crystal; symmetry; case; method; remark; result; experiment
Na2ZnS2; Ibam; -; r2SCAN, harmonic, at constant volume; -; r²SCAN-calculated harmonic lattice heat capacity Cv at 298 K 116.5 J/(mol K); -
Y2Pd4Al3; Cmce; -; r2SCAN; -; "hull distance 6 meV/atom; cohesion energy 4.88 eV atom⁻¹; DOS at the Fermi level 0.49 per eV per atom; unrenormalised electronic heat capacity coefficient 10.44 mJ/(mol K²); theoretical density 7.06 g/cm³"; -
SrZn7Al5; Imm2, No. 44; -; r2SCAN; -; "hull distance 89 meV/atom; cohesion energy 2.40 eV atom⁻¹; DOS at the Fermi level 0.29 per eV per atom; unrenormalised electronic heat capacity coefficient 8.8 mJ/(mol K²); theoretical density 5.12 g/cm³"; -
V2Co3Ru; Cmmm; -; r2SCAN; -; "hull distance 107 meV/atom; cohesion energy 5.05 eV atom⁻¹; DOS at the Fermi level 0.74 per eV per atom; unrenormalised electronic heat capacity coefficient 10.50 mJ/(mol K²); theoretical density 8.85 g/cm³"; -
PdAu8In2; C2/m, No. 12; -; r2SCAN; -; "hull distance 53 meV/atom; cohesion energy 3.41 eV atom⁻¹; DOS at the Fermi level 0.31 per eV per atom; unrenormalised electronic heat capacity coefficient 7.9 mJ/(mol K²); theoretical density 16.03 g/cm³; E_form (SOC) -0.112 eV atom⁻¹"; -
MnIn(BO3)2; P-1; -; r2SCAN+U; -; "heat capacity at constant volume (50 K) 15 J/(mol K); heat capacity at constant volume (100 K) 55 J/(mol K); heat capacity at constant volume (200 K) 118 J/(mol K); heat capacity at constant volume (298 K) 156 J/(mol K); heat capacity at constant volume (600 K) 211 J/(mol K); heat capacity at constant volume (1000 K) 233 J/(mol K)"; -
MnFe2Ga3; Cmmm, No. 65; -; r2SCAN; -; "hull distance 9 meV/atom; cohesion energy 3.67 eV atom⁻¹; DOS at the Fermi level 0.43 per eV per atom; unrenormalised electronic heat capacity coefficient 6.06 mJ/(mol K²); theoretical density 7.86 g/cm³"; -
NaFe4Sb12; Cm; -; PBEsol+DMFT at 600 K with a fixed double counting, paramagnetic; -; "band gap of the paramagnetic state from DMFT 0.0 eV; m*/m_DFT from DMFT 2.28; electronic specific heat coefficient γ per formula unit from dynamical mean-field theory 82.7 mJ/(mol K²); maximum DMFT instantaneous local moment √⟨m_z²⟩ 2.04 μ_B; DMFT long-time local moment along one axis in the paramagnetic state, maximum over sites 1.31 μ_B"; NaFe4Sb12 (Im-3): band gap 0 eV (a metal, no gap), Sommerfeld coefficient 145 mJ/(mol K²) (below 14 K, from the heat capacity, on a polycrystal)
Bi2CuSnS5; Cmc2_1, No. 36; -; r2SCAN; -; "hull distance 69 meV/atom; cohesion energy 3.31 eV atom⁻¹; DOS at the Fermi level 0.34 per eV per atom; unrenormalised electronic heat capacity coefficient 7.11 mJ/(mol K²); theoretical density 6.08 g/cm³; E_form (SOC) -0.308 eV atom⁻¹"; -
Sc4Ir3Zn; R-3m, No. 166; -; r2SCAN; -; "hull distance 0.0 meV/atom; cohesion energy 5.84 eV atom⁻¹; DOS at the Fermi level 0.32 per eV per atom; unrenormalised electronic heat capacity coefficient 6.08 mJ/(mol K²); theoretical density 10.08 g/cm³; E_form (SOC) -0.956 eV atom⁻¹"; -
YScPdAu; F-43m, No. 216; -; r2SCAN; -; "hull distance 78 meV/atom; cohesion energy 4.77 eV atom⁻¹; DOS at the Fermi level 0.70 per eV per atom; unrenormalised electronic heat capacity coefficient 6.56 mJ/(mol K²); theoretical density 8.85 g/cm³; E_form (SOC) -0.872 eV atom⁻¹"; -
TiCuAl2; P4/mmm, No. 123; -; r2SCAN; -; "hull distance 0.0 meV/atom; cohesion energy 4.35 eV atom⁻¹; DOS at the Fermi level 0.43 per eV per atom; unrenormalised electronic heat capacity coefficient 4.04 mJ/(mol K²); theoretical density 4.75 g/cm³"; -
FeVSbO6; P42nm; -; a learned potential, harmonic, at constant volume, without any electrons' part, on a structure that the potential relaxed and DFT didn't; -; constant-volume heat capacity CV at 298 K (MLIP, harmonic approximation) 162.0 J/(mol K); -
Au4InSn12; Im-3; -; r2SCAN; -; "hull distance 53 meV/atom; cohesion energy 3.28 eV atom⁻¹; DOS at the Fermi level 0.44 per eV per atom; unrenormalised electronic heat capacity coefficient 17.5 mJ/(mol K²); theoretical density 8.60 g/cm³; E_form (SOC) -0.048 eV atom⁻¹"; -
Ta3W; Pm-3n, No. 223; -; r2SCAN; -; "hull distance 82 meV/atom; cohesion energy 7.94 eV atom⁻¹; DOS at the Fermi level 1.22 per eV per atom; unrenormalised electronic heat capacity coefficient 11.56 mJ/(mol K²); theoretical density 16.97 g/cm³; E_form (SOC) 0.017 eV atom⁻¹"; -
Mo6SnPt; Pm-3, No. 200; -; r2SCAN; -; "average linear CTE at room temperature 5.951 ppm/K; average Grüneisen parameter at room temperature 1.904; isobaric heat capacity at room temperature 188.64 J/(mol K); third-law entropy at 298.15 K 245.44 J/(mol K)"; -
TaFe3; Fm-3m, No. 225; -; r2SCAN; -; "hull distance 48 meV/atom; cohesion energy 5.50 eV atom⁻¹; DOS at the Fermi level 0.58 per eV per atom; unrenormalised electronic heat capacity coefficient 5.48 mJ/(mol K²); theoretical density 11.18 g/cm³; E_form (SOC) -0.022 eV atom⁻¹"; -
Zr6FeCo5; Cmmm; (010) surface, 6.7 Å film; PBEsol+DMFT; -; Sommerfeld parameter γ 36.71 mJ/(mol K²); -
MgHf4N5; I4/m, No. 87; -; r2SCAN; -; "hull distance 17 meV/atom; cohesion energy 6.94 eV atom⁻¹; DOS at the Fermi level 0.19 per eV per atom; unrenormalised electronic heat capacity coefficient 4.4 mJ/(mol K²); theoretical density 11.84 g/cm³; E_form (SOC) -1.823 eV atom⁻¹"; -
TiIr4Al5; P4/mmm, No. 123; -; r2SCAN; -; "hull distance 63 meV/atom; cohesion energy 6.03 eV atom⁻¹; DOS at the Fermi level 0.21 per eV per atom; unrenormalised electronic heat capacity coefficient 5.0 mJ/(mol K²); theoretical density 11.3 g/cm³; E_form (SOC) -0.898 eV atom⁻¹"; -
TiGe; Pnma, No. 62; -; ab initio molecular dynamics (r2SCAN, at a learned potential's melting point); -; "melting enthalpy ΔHm from first-principles molecular dynamics 51.6 kJ/mol; relative volume change upon fusion 6.3 %; volume of the solid at the calculated melting point from ab initio molecular dynamics 17.15 A^3/atom; AIMD liquid density at the calculated melting point 5.49 g/cm³; liquid-phase diffusion constant ⟨D⟩ averaged over all atoms at the computed melting point, from DFT-MD 1.1 10⁻⁵ cm²/s; electronic DOS at EF of the melt from ab initio molecular dynamics at the calculated melting temperature 0.83 per eV and atom"; -
ZrTi3Cr2Mn6; P3m1; double counting: fixed, bands: pbesol, kelvin: 600; PBEsol+DMFT at 600 K with a fixed double counting; -; "DMFT magnetic-ion character of the band-edge states (lesser of the two edge values, 0 if there is no gap or a broad band defines it) 0.00 %; electronic heat capacity coefficient by DMFT 78 mJ/(mol K²)"; -
Pt2Au2Zn3; C2/m, No. 12; -; r2SCAN; -; "hull distance 99 meV/atom; cohesion energy 3.57 eV atom⁻¹; DOS at the Fermi level 0.25 per eV per atom; unrenormalised electronic heat capacity coefficient 4.06 mJ/(mol K²); theoretical density 14.44 g/cm³; E_form (SOC) -0.325 eV atom⁻¹"; -
non-crystalline SiLaBOx (Si:La:B = 60:21:19); -; -; r2SCAN+rVV10; a learned potential made the glass; "vibrational entropy at room temperature 1.97 k_B per atom; zero-point energy per atom 98.5 meV/atom"; -